Simulation summary

Formula  Symmetry  Case  Functional  Remark  Result  experimental value
Ge5SeS4  C2/m  -  HSE06 + spin-orbit coupling  -  intrinsic conductivity per relaxation time σ/τ at 300 K along the least conductive axis 0.094 ×10¹⁸ per Ω m s; intrinsic conductivity per relaxation time σ/τ at 600 K along the least conductive axis 1.1 ×10¹⁸ per Ω m s; intrinsic conductivity per relaxation time σ/τ at 900 K along the least conductive axis 3.2 ×10¹⁸ per Ω m s  -
MgRuIrGa  F4̄3m  in the MgRuIrSn lattice  LDA  -  density of electronic states g(E) within roughly 0.2 eV on either side of the Fermi level 0.953 states/eV per atom; mean Fermi velocity ⟨vF⟩ 4.567 10⁵ m/s  -
Rb₂CoO₃  Cmce  -  r²SCAN+U  -  separation of the two highest valence bands in the VBM spin channel 0.00 eV  -
MgNi₂Al  P4/mmm  -  r²SCAN  -  resistivity ρ at 300 K 6.7 μΩ-cm  -
a-S₀.₆₂Ge₀.₃₈  -  -  r²SCAN+rVV10  a learned potential made the glass  density 3.001 g/cm3; elastic modulus 22.529 GPa; mean number of nearest neighbours 2.727; average bond length d_avg 2.255 Å; formation energy E_f -0.266 eV atom⁻¹  -
AuAl  Pnma  (0 1 0) surface, film thickness 8.8 Å  HSE06  doubtful  density of electronic states g(E) within roughly 0.2 eV on either side of the Fermi level 0.224 states/eV per atom  -
PaHfSe₄  C2/m  -  r²SCAN+rVV10  -  mdh* 18 m_e; 300 K effective density of valence-band states NV 1.9e+21 cm⁻³; separation of the two highest valence bands in the VBM spin channel 1.30 eV  -
RuNiCu₃Al₅  P4mm  -  MACE-MPA-0 (machine-learned potential)  without LO-TO splitting  highest-frequency Γ mode without LO–TO splitting 346 cm⁻¹  -
Be₂HfF₈  P4/nnc  -  r²SCAN  -  V/N 11.9 Å³/atom  -
In4AlGaN6  Pm  +2% uniaxial strain along [100]  HSE06  without LO-TO splitting  highest-frequency Γ mode without LO–TO splitting 688 cm⁻¹  -
ordered AgI₀.₂₅Cl₀.₇₅  I4̄2m  -  r²SCAN+rVV10  -  energy above the hull (EAH) 76 meV per atom; E_coh 2.75 eV atom⁻¹; density 4.92 g/cm3; formation energy with SOC -0.489 eV atom⁻¹  -
C₈H₄P₂  P2₁/c  -  r²SCAN+D3(BJ)  doubtful: it relaxed to a cell whose proportions differ from the given one's by over 8%  electron effective mass m* 1.33 m_e  -
Sr₂RhH₅  I4mm  -  r²SCAN  -  V/N 13.8 Å³/atom  -
Sr₂Ag₃GaGe₄  P4̄m2  -  r²SCAN  -  ε1 at 633 nm 3.3; Im(ε) at 633 nm 16  -
BaLu₂O₄  Pnma  -  r²SCAN  -  mean CLTE (100 K) 4.8 ppm/K; mean CLTE (200 K) 7.9 ppm/K; mean CLTE (300 K) 9.1 ppm/K; mean CLTE (400 K) 9.7 ppm/K; mean CLTE (500 K) 10.0 ppm/K; mean CLTE (700 K) 10.3 ppm/K  -
Sr₂HfO₄  P4₂/ncm  -  r²SCAN  -  frequency of the most intense IR-active phonon 206 cm⁻¹; IIR of the strongest band 1803 km/mol; total infrared intensity 6366 km/mol; maximum polar LO phonon wavenumber 694 cm⁻¹  -
inverse spinel nickel ferrite  Imma  (2 1 1) surface  r²SCAN+U  may be polar  E_surf 1.64 J m⁻²  -
Ti₄Ag₄SiC₂  P6₃/mmc  (0001) surface  r²SCAN  -  E_surf 0.82 J m⁻²  -
Mg₃VBr₈  R3̄m  -  r²SCAN+U+rVV10  -  avg. spin mag. moment per V (own + induced) 3 Bohr magnetons  -
NaCrTiS₄  Cm  at a pressure of 5 GPa  HLE17  -  maximum local spin moment 3.223 Bohr magnetons  -
AgAsO₃  R3̄  (112̄0) surface, film thickness 9.8 Å  HISS  -  calculated Eg (direct) 3.464 eV  -
Ca₃PtAg₂  Cmmm  -  r²SCAN  -  product of resistivity and electron mean free path along the least favourable axis 13.7 ×10⁻¹⁶ Ω m²  -
Ca₂GeS₄  Ama2  -  r²SCAN  -  Ge 4s orbital occupancy per atom 1.2; centroid of the occupied Ge 4s PDOS (E_VBM = 0) -9.64 eV; Ge 4p orbital occupancy per atom 2.2; S 3p orbital occupancy per atom 5.0; centroid of the occupied S 3p PDOS (E_VBM = 0) -1.74 eV  -
Na2TlMnCl6  R3  -  r²SCAN+U+rVV10  -  Tl 6s orbital occupancy per atom 1.5; centroid of the occupied Tl 6s PDOS (E_VBM = 0) -4.37 eV; Tl 6p orbital occupancy per atom 1.1; Mn 3d orbital occupancy per atom 5.2; centroid of the occupied Mn 3d PDOS (E_VBM = 0) -3.32 eV; Cl 3p orbital occupancy per atom 5.6  -
LiY(BH₄)₄ (lithium yttrium borohydride)  P4̄2m  -  r²SCAN+rVV10  -  calculated Eg 6.03 eV  -
Sc₄AuC₂S  P6̄m2  -  r²SCAN  -  average imaginary part of the interband relative permittivity (800–2500 nm) 8.5  -
NASICON-type AgSn₂(PO₄)₃  -  -  r²SCAN  -  hole eff. mass (ab plane) 7.7 m_e; effective mass of holes in the c direction 4.0 m_e  -
Ag₃Sn₂Ge₃P₆  I4̄3m  conduction-band electrons  r²SCAN + spin-orbit coupling  The undoped crystal's own electrons and holes change the coefficient by 10 μV/K or more up to 10¹⁸ per cm³ at 300 K, up to 10¹⁹ at 600 K and up to 10²⁰ at 900 K, and the second set's often at heavier doping and lower temperature too. Those values hang on the gap, and on giving electrons and holes the same relaxation time. r2SCAN usually makes a gap too narrow. HSE06 gives these bands a gap of 0.49 eV  maximum S²σ/τ at 300 K 10 ×10¹⁰ W/(m K² s); maximum S²σ/τ at 600 K 27 ×10¹⁰ W/(m K² s); maximum S²σ/τ at 900 K 43 ×10¹⁰ W/(m K² s)  -
Ba₅Bi₃F  I4/mcm  -  r²SCAN+rVV10 and r²SCAN  -  electron–LO-phonon coupling constant αe 1.10; electron polaron binding energy 15 meV; electron effective mass including polaronic renormalisation 0.39 m_e; Fröhlich α (holes) 1.26; hole polaron stabilization energy 17 meV; hole polaron effective mass 0.59 m_e  -
NaBiO3  Pnma  -  r²SCAN  -  calculated Eg 0.87 eV  NaBiO3 (R-3): band gap 2.6 eV
BaPtO₃ (barium platinate)  Cmcm  -  r²SCAN  doubtful: two programs disagree under PBEsol  density 9.172 g/cm3  -
KTiSiO₄F  Pna2₁  temperature: 300  Boltzmann equation in r²SCAN  -  r2SCAN Boltzmann-equation mean phonon linewidth relative to frequency at 300 K 2.44 %; relative coherence contribution to the lattice thermal conductivity at 300 K (BTE, r2SCAN) 42.02 %  -